Computed values

Within r2SCAN+rVV10 with HSE06 band edges, Pna21 MgGeN2 (010)/I-4 Cu2ZnSnS4 (100) is found to have a VBM of MgGeN2 relative to Cu2ZnSnS4 of -1.74 eV and a CBM of MgGeN2 relative to Cu2ZnSnS4 of 1.09 eV.
Mg2FeTeO6 (#1) (at 600 K) was studied in r2SCAN+U, where its cubic-to-harmonic force ratio in percent at classical thermal displacements equals 21, its % of heat-carrying phonon scattering from 4ph processes equals 8 and its percentage contribution of tunneling to thermal conductivity equals 13.
Ba4Au2AsP (#10) was studied in r2SCAN+rVV10, where its rms displacement u_rms of As along [100] at T = 298 K equals 0.150 Å, its b-axis RMS displacement of As at 298 K equals 0.112 Å, its 298 K rms displacement ⟨u_c²⟩^(1/2) of arsenic atoms equals 0.114 Å, its rms displacement u_rms of P along [100] at T = 298 K equals 0.145 Å, its b-axis RMS displacement of P at 298 K equals 0.112 Å and its 298 K rms displacement ⟨u_c²⟩^(1/2) of phosphorus atoms equals 0.115 Å.
Cu7Ag (#47) was studied in DFT-r2SCAN, where its plasma energy ħω_p equals 8.6 eV, its v_F,rms equals 1.10 ×10⁶ m/s, its ω_log equals 17 meV, its Allen–Dynes root-mean-square phonon frequency ω_2 equals 19 meV, its EPC constant λ × second moment of the phonon energy ⟨ω²⟩ equals 49 meV² and its energy below which phonons contribute 50% of the EPC constant λ equals 18 meV.
cubic perovskite BaNbO3 (Pm-3m) (at 300 K) was studied in DFT-r2SCAN, where its median mean free path (MFP) of heat-conducting phonons equals 27 nm, its median v_g (heat carriers) equals 3.2 km/s and its median phonon lifetime (heat-carrying modes) equals 10 ps.
SnSb4O12 (#139) was studied in r2SCAN+SOC, where its VB spin splitting equals 0.00 meV, its VB spin-splitting coefficient α equals 0.00 eV Å, its conduction-band spin splitting Δ_c equals 0.00 meV and its conduction-band spin-splitting coefficient α equals 0.00 eV Å.
Electron carriers in CuTaF6 (#148) was studied in HSE06+SOC (remark: The electrons are so heavy that they may hop rather than move in bands, which the calculation assumes), where its S at carrier concentration 1e+18 cm⁻³ and T = 300 K equals -846 uV/K, its S at carrier concentration 1e+19 cm⁻³ and T = 300 K equals -648 uV/K, its S at carrier concentration 1e+20 cm⁻³ and T = 300 K equals -450 uV/K and its S at carrier concentration 1e+21 cm⁻³ and T = 300 K equals -251 uV/K.
C14H18CuIN4S2 (C2/c) was studied in r2SCAN+rVV10, where its E_f equals -0.08 eV per atom.
Within PET-OMat-S (machine-learned potential), Co8NiIr (#156) (remark: without LO-TO splitting) is found to have a highest Γ-point phonon frequency of 287 cm⁻¹.
Ca2MgO3 (#164) was studied in the RPA on formation and cohesion (on r2SCAN's orbitals), where its cohesive energy in the random-phase approximation equals 5.07 eV per atom and its RPA formation energy equals -3.10 eV per atom.
Within DFT-r2SCAN, the TiS–6H-SiC (0001) interface is found to have an interfacial energy σ of 1.22 J m-2.
The 119Sn Mössbauer effect in GaSn2 (#12) was studied in DFT-r2SCAN, where its Sn isomer shift relative to CaSnO3 or SnO2 equals 2.80 mm/s, its quadrupole splitting ΔE_Q of Sn equals -0.48 mm/s, its principal component of the electric field gradient at the tin site equals 5.55 ×10²¹ V/m² and its η of the EFG at Sn equals 0.54.
Within DFT-HSE06, indium phosphide (#194) (at 2 GPa) (remark: without LO-TO splitting) is found to have a highest Γ-point phonon frequency of 277 cm⁻¹. Measurements on InP (zinc blende, F-43m) at ambient pressure find a highest zone-centre phonon of 302 cm⁻¹ (confocal micro-Raman).
Within DFT-r2SCAN, Ba2Mn2OSe2F2 (I4/mmm) (at 300 K) is found to have a lattice component of thermal conductivity (κ_l) of 2.3 W/(m·K), a lattice contribution to thermal conductivity in the isotopically pure limit of 2.3 W/(m·K), a lattice thermal conductivity at a grain size of 100 nm of 1.9 W/(m·K), a lattice thermal diffusivity (D_lat) of 1.2 mm²/s, an isochoric heat capacity per unit volume of 1.95 MJ/(m³ K) and a heat-capacity-weighted anharmonic linewidth (% of frequency) of 3.3.
Within DFT-r2SCAN, Mg2Pd4Sn3 (#12) is found to have a volume of 18.4 Å^3/atom.
Ca2RhIr3Ge4 (#115) was studied in DFT-r2SCAN, where its interband ε_2 at 0.5 eV equals 60, its interband ε_2 at 0.75 eV equals 54, its interband ε_2 at 1 eV equals 37, its interband ε_2 at 1.25 eV equals 30, its interband ε_2 at 1.5 eV equals 30 and its interband ε_2 at 2 eV equals 15.